DFT results

DFT-HSE06 run on Co1 Cu2 Ni1 (I-4m2) finished: maximum local spin moment = 1.978 Bohr magnetons
DFT-r2SCAN run on C2 Hf1 Ta2 (Immm) finished: d_NN(Ta–C) = 2.17 angstrom, d_NN(Hf–C) = 2.30 angstrom
r²SCAN+rVV10 run on a-C76H14B10 (1.926 g/cc) (remark: a learned potential made the glass) finished: isochoric specific heat capacity from harmonic phonons at 100 K = 0.173 J/g·K, isochoric specific heat capacity from harmonic phonons at 150 K = 0.334 J/g·K, isochoric specific heat capacity from harmonic phonons at 200 K = 0.511 J/g·K, isochoric specific heat capacity from harmonic phonons at 250 K = 0.691 J/g·K, isochoric specific heat capacity from harmonic phonons at room temperature = 0.864 J/g·K, isochoric specific heat capacity from harmonic phonons at 400 K = 1.17 J/g·K
DFT-r2SCAN run on Ga1 Pt1 S1 (P21) finished: formation energy relative to the convex hull = 117 meV per atom, cohesive energy per atom = 4.41 eV/atom, calculated density = 9.49 g/cm³, ΔE_f with SOC = -0.570 eV/atom
r²SCAN+rVV10 with HSE06 band edges run on SrNiF6(11-20) grown on Te(10-10) finished: valence band lineup (SrNiF6 measured from Te) = -3.67 eV, conduction band lineup (SrNiF6 measured from Te) = -0.24 eV
DFT-r2SCAN run on Au1 La1 Pd1 Sn1 (P-3m1) finished: reflectance (λ = 450 nm) = 43 %, reflectance (λ = 550 nm) = 42 %, reflectance (λ = 633 nm) = 39 %, reflectance (λ = 650 nm) = 38 %
HSE06 with spin–orbit coupling run on Ba2 S2 Se2 Zr1 (I4/mmm) finished: thermoelectric power of the undoped crystal at 600 K with density-of-states scattering = -798 μV/K, thermoelectric power of the undoped crystal at 900 K with density-of-states scattering = -613 μV/K
r²SCAN shifted to the HSE06 gap run on spinel cobalt(II,III) sulfide finished: absorption coefficient at 589 nm from direct transitions = 3.5 per μm, theoretical maximum power conversion efficiency of a 0.5 μm thick solar cell from direct absorption = 14.4 %
DFT-HSE06 run on Sr3Co2O6 (C2/c) finished: maximum magnitude of the atomic-sphere moment μ(Co) = 3.03 Bohr magnetons, maximum magnitude of the atomic-sphere moment μ(O) = 0.16 Bohr magnetons
DFT-HSE06 run on Bi1 F1 I2 O2 Pb2 (P4/nmm) finished: calculated min. direct gap = 0.98 eV
DFT-r2SCAN run on Ir1 O6 Sr3 (R-3) finished: magnetic moment = 0.00 μB/atom
DFT-r2SCAN run on Mg4 O2 S3 Sr1 (Cm) finished: m_e* = 0.32 m0
DFT-r2SCAN run on Pt5 Rh5 V2 (C2/m) finished: calculated band-gap energy = 0.00 eV
r²SCAN+rVV10 run on Cl1 I1 Pu1 (P3m1) finished: electronic density of states at the Fermi level N(E_F) = 0.84 per eV per atom
r²SCAN+rVV10 run on C13H14ClN5 (P-1) finished: chlorine 3p occupation number per atom = 5.1, barycentre of the filled part of the Cl 3p band referenced to the valence band edge E_v = -4.08 eV
r²SCAN+rVV10 with HSE06 band edges run on lead diselenide (PbSe2) (Pa-3), F_Se, in the growth that favours it most (remark: Its formation energy is below zero at every Fermi level, so either the crystal takes up this defect in bulk, or a competing phase that would limit it isn't listed) finished: defect formation energy at the valence band maximum (q = -1) = -0.14 eV
DFT-HSE06 run on bixbyite indium sesquioxide (Ia-3), (C_O–Mo_In) defect complex (remark: a level of C_O–Mo_In may be missing) finished: trap level E_t − E_v (3+/+) = 1.91 eV, trap depth E_c − E_t (3+/+) = 0.70 eV
DFT-r2SCAN run on Au1 Ba2 Pt1 Zn1 (P21/m) finished: 400–700 nm absorption cross section per volume of a sphere in water in the small-particle limit = 24 μm²/μm³, 700–1350 nm absorption cross section per volume of a sphere in water in the small-particle limit = 7.2 μm²/μm³
DFT-r2SCAN run on amorphous 84.4ZrO2-15.6La2O3 (mol%) (remark: a learned potential made the glass) finished: zero-frequency dielectric constant = 24.324
r²SCAN+rVV10 run on I7 Nb3 Te1 (P63mc) finished: iodine 5p occupation number per atom = 5.1, barycentre of the filled part of the I 5p band referenced to the valence band edge E_v = -2.91 eV
r²SCAN+U+rVV10 run on Br4 Cu1 Li1 Tl1 (P-1) finished: mean Bader effective charge Q_B of Li = 0.91 e, mean Bader effective charge Q_B of Tl = 0.73 e, mean Bader effective charge Q_B of Cu = 0.75 e, mean Bader effective charge Q_B of Br = -0.60 e
DFT-r2SCAN run on Li6CuB4O10 (P1) finished: V/N = 9.3 Å^3/atom [measured: volume = 9.40 Å³/atom (153 K, diffraction)]
DFT-r2SCAN run on Au1 O3 Zn2 (P2/m) finished: magnetic moment = 0.00 μB/atom
r²SCAN+rVV10 run on C5H7Cl3O (P21/c) finished: density-of-states mass of conduction electrons = 5.5 m0, N_C (300 K) = 3.2e+20 cm^-3, ΔE to next CB = 0.00 eV, hole DOS effective mass = 25 m0, hole effective density of states (Nv) at room temperature = 3.2e+21 cm^-3, energy separation between the two highest valence bands = 0.00 eV
r²SCAN+rVV10 run on amorphous 31.6In2O3-34.2ZnO-34.2ZrO2 (mol%) (remark: a learned potential made the glass) finished: k_min(300 K) in the Cahill-Pohl model = 0.93 W/(m·K), high-temperature minimum thermal conductivity (Cahill model) = 1.0 W/(m·K), v_L = 5.27 km/s, shear wave speed = 2.58 km/s
r²SCAN+rVV10 with HSE06 band edges run on ordered W0.5Mo0.5Se2 (Cmm2), V_Se, site 4e at 0 0.12 0.33 finished: zero-phonon line for hole capture in charge state -1 = 0.93 eV, relaxation energy for hole capture in charge state -1 = 0.09 eV, ⟨ħω⟩ (h⁺ capture, initial q = -1) = 21 meV, Huang–Rhys factor (lower bound) for hole capture in the -1 charge state = 4.4, crossing-point barrier for nonradiative multiphonon hole capture by the center in charge state -1 = 1.94 eV, vertical emission energy for radiative hole capture by the -1 state = 0.84 eV
DFT-HSE06 run on O1 Si1 Sr3 (Pnma) finished: calculated E_g^dir = 0.840 eV [measured: optical gap = 0.84 eV (from a Tauc plot for a direct gap, at room temperature, by diffuse reflectance, on a pressed powder)]
DFT-r2SCAN run on Cr1 Mn1 S3 Tl1 (P21/m) finished: formation energy relative to the convex hull = 33 meV per atom, cohesive energy per atom = 3.85 eV/atom, calculated density = 5.18 g/cm³, ΔE_f with SOC = -0.883 eV/atom
MACE-MPA-0 (machine-learned potential) run on D019 Ni3Sn, +2% uniaxial strain along [0001] finished: elastic strain energy = 3.331 meV per atom, σ (uniaxial, tension positive) = 4.121 GPa
DFT-HSE06 run on O5 Ta1 V1 (Pnma) finished: calculated min. direct gap = 3.57 eV, calculated band-gap energy (incl. SOC) = 3.54 eV
DFT-r2SCAN run on nickel ditelluride (NiTe2) (P63/mmc) finished: E_f = -0.16 eV/atom [measured: NiTe2 (P-3m1): formation enthalpy = -21 kcal/mol (298 K)]
DFT-r2SCAN run on Cr5S8 (C2/m) finished: worst-axis ρ_0λ = 171 ×10⁻¹⁶ Ω m², degree of transport spin polarisation = 100 %